Computed values

## hexagonal PtTiSi (P6̄2m, hexagonal)
MS1 results
relative total energy (F4̄3m phase taken as zero): -10.99 meV per atom

## triclinic IrP₃O₉ (P1̄, triclinic)
r²SCAN results
electron Fröhlich parameter αe: 2.76
electron polaron binding energy Ep: 278 meV
polaron effective mass m*p (electron): 4.3 m0
hole Fröhlich coupling constant: 4.74
mean energy of the longitudinal polar phonons: 97 meV

## tetragonal Ga₆AuLa (P4/mmm, tetragonal), at 5 gigapascals
r²SCAN results
lattice constant a: 4.433 Å
cell length c: 7.599 Å
D_calc: 8.386 g/cm3
nearest-neighbor distance averaged over all atoms: 2.607 Å
shortest La nearest-neighbour distance: 3.302 Å
distance from lanthanum to the furthest atom in its first coordination sphere: 3.354 Å

## orthorhombic SnMgCuS₄ (Imma, orthorhombic)
r²SCAN results
DOS-weighted average of E − EF over occupied S 3p states: -2.48 eV

## B1 YN
HSE06 + SOC results
600 K conductivity-to-relaxation-time ratio (undoped): 0.00027 ×10¹⁸ per Ω m s
900 K conductivity-to-relaxation-time ratio (undoped): 0.017 ×10¹⁸ per Ω m s

## InVTe3 (P21/m)
r2SCAN+rVV10 results
V/N: 29.2 Å³ per atom

## orthorhombic RhCo₂YSi₂ (Imma, orthorhombic), (110) facet, top layer Co, then Y and, on the other side, top layer Si, then Rh
r²SCAN results
surface energy γ̄ (mean of top and bottom surfaces): 2.38 J m⁻²
tensile surface stress averaged over both faces and all in-plane directions: 1.5 N/m

## rhombohedral BeZn₃S₄ (R3m, rhombohedral), (112̄0) facet
r²SCAN results
E_vac − E_VBM: 6.38 eV

## trigonal SnHf₂S₅Se (P3m1, trigonal), biaxially strained by +1.5% in the (0001) plane
rev-vdW-DF2 results
CBM effective mass: 0.55 m0

## CuIn₀.₃₇₅B₀.₆₂₅S₂ (I4̄2d, tetragonal), random solid solution
r²SCAN results
mixing enthalpy ΔH_mix: 65.0 meV per atom
regular-solution interaction parameter: 1.109 eV per shared site
D_calc: 4.46 g/cm3
excess volume relative to Vegard's law: 0.1 %

## ordered Hf₀.₅Zr₀.₅O₂ (Pc, monoclinic), substitutional Ga impurity at the Hf site paired with a substitutional Al impurity at the Zr site (Ga_{Hf}–Al_{Zr}), modeled as an ordered alloy
PBE0 results
remark: the host may rearrange around Al_Zr–Ga_Hf(+1); the host may rearrange around Al_Zr–Ga_Hf(0)
E(+1/0) - E_VBM: 1.20 eV

## C5H5BrCuN3O2 (P21/c)
r²SCAN results
r2SCAN Eg w/o SOC: 0.69 eV

## Nd3Ni2Sn7 (Cmmm)
r²SCAN results
PDOS(EF) of neodymium 5d orbitals per eV per atom of Nd: 0.33
PDOS(EF) of nickel 3d orbitals per eV per atom of Ni: 0.29
PDOS(EF) of tin 5s orbitals per eV per atom of Sn: 0.052
PDOS(EF) of tin 5p orbitals per eV per atom of Sn: 0.20

## rock-salt ScS (Fm-3m), at 300 K
r²SCAN results
cubic force at classical thermal amplitudes (% of harmonic): 18
four-phonon scattering as a percentage of all scattering of heat-carrying phonons: 41
coherence contribution to lattice thermal conductivity in percent: 0.00

## Mg2NiAg (P4/mmm)
r²SCAN results
electric field gradient (EFG) Vzz at magnesium nuclei: 0.07 ×10²¹ V/m²
EFG asymmetry parameter η at the Mg site: 0.00
absolute value of the nuclear quadrupole coupling constant of magnesium: 0.350 MHz
highest Mg NQR frequency: 0.105 MHz
electric field gradient (EFG) Vzz at nickel nuclei: -0.94 ×10²¹ V/m²
EFG asymmetry parameter η at the Ni site: 0.00

## orthorhombic ScBiO₃ (Pnma, orthorhombic), holes in the valence band
r2SCAN + SOC results
Seebeck coefficient S at T = 300 K and doping concentration 1e+18 cm⁻³: 705 μV/K
Seebeck coefficient S at T = 300 K and doping concentration 1e+19 cm⁻³: 507 μV/K
Seebeck coefficient S at T = 300 K and doping concentration 1e+20 cm⁻³: 310 μV/K
Seebeck coefficient S at T = 300 K and doping concentration 1e+21 cm⁻³: 125 μV/K

## Ba8SrSb6 (R-3)
r2SCAN+rVV10 results
Ba–Sb nearest-neighbor distance: 3.43 Å
Sr–Sb nearest-neighbor distance: 3.67 Å

## monoclinic UDy₂C₃ (C2/m, monoclinic)
r²SCAN results
remark: 4f levels left out
computed band-gap energy: 0.00 eV

## KBa4As3O (I4/mcm)
r2SCAN+rVV10 results
average net Bader charge per K atom: 0.72 e
average net Bader charge per Ba atom: 1.31 e
average net Bader charge per As atom: -1.51 e
average net Bader charge per O atom: -1.44 e

## tetragonal GaCrMo (I4mm, tetragonal)
r²SCAN results
PDOS(EF) of molybdenum 4d orbitals per eV per atom of Mo: 0.32
PDOS(EF) of chromium 3d orbitals per eV per atom of Cr: 0.48
PDOS(EF) of gallium 4s orbitals per eV per atom of Ga: 0.007
PDOS(EF) of gallium 4p orbitals per eV per atom of Ga: 0.038

## tetragonal SnLa₂SrN (P4/mmm, tetragonal)
r2SCAN+rVV10 results
imaginary dielectric function ε2 (interband only) at 3 eV: 12
imaginary dielectric function ε2 (interband only) at 5 eV: 7.4

## trigonal V₂C (P3̄m1, trigonal)
PBEsol results
V/N: 10.6 Å³ per atom
experiment: V2C (Pbcn): volume = 10.99 Å³/atom (diffraction)

## tetragonal HfZnN₂ (I4₁/amd, tetragonal)
HSE06 results
computed Eg^dir: 2.405 eV

## Mg2Ag2Ga (C2/m)
r²SCAN results
imaginary dielectric function ε2 (interband only) at 3 eV: 10
imaginary dielectric function ε2 (interband only) at 5 eV: 2.5